Task: estimate the DFT-r2SCAN result for Sc2Zr3N6 (space group C2/m).
Answer: formation energy -1.9 eV/atom

Q: What does r2SCAN+U+rVV10 give for Mn(OH)3·H2O (space group P21)?
A: The formation energy is -1.3 eV/atom.

Q: What does DFT-PBEsol give for an ultrathin sheet of Nb3S3TeSe2?
A: The formation energy is -0.9 eV/atom.

Task: estimate the DFT-PBE result for KWF7 (space group R3m).
Answer: formation energy -2.8 eV/atom

In experiments on CaSi (Cmcm), the formation enthalpy is -99.21 kJ/mol (powder, 298 K, Knudsen effusion mass spectrometry and microbalance).
Task: estimate the PET-OMAD-S (machine-learned potential) result for CrB-type CaSi.
Answer: formation energy -0.6 eV/atom

Q: What does DFT-PBE give for Zr4Ir6Ge7 (space group Im-3m)?
A: The formation energy is -0.5 eV/atom.

Task: estimate the r2SCAN+rVV10 result for BeWN2 (space group R3m).
Answer: formation energy -1.0 eV/atom

Task: estimate the r2SCAN+rVV10 result for Cu(OH)F (space group P21/c).
Answer: formation energy -1.3 eV/atom

When CaMg2 (Laves phase, P63/mmc) is measured, the formation enthalpy is -40.2 kJ/mol (298 K, Sn solution calorimetry).
Task: estimate the DFT-PBE result for CaMg2 (space group P6/mmm) (no spin).
Answer: formation energy 0.0 eV/atom

Task: estimate the r2SCAN+rVV10 result for BaCa2Bi2 (space group Pnma).
Answer: formation energy -1.0 eV/atom

Task: estimate the DFT-r2SCAN result for delafossite CuRhO2.
Answer: formation energy -0.8 eV/atom

Experiment gives LaMg3 (Fm-3m) a formation enthalpy of -12.9 kcal/mol (298 K).
Task: estimate the DFT-PBEsol result for LaMg3 (space group Fm-3m).
Answer: formation energy -0.1 eV/atom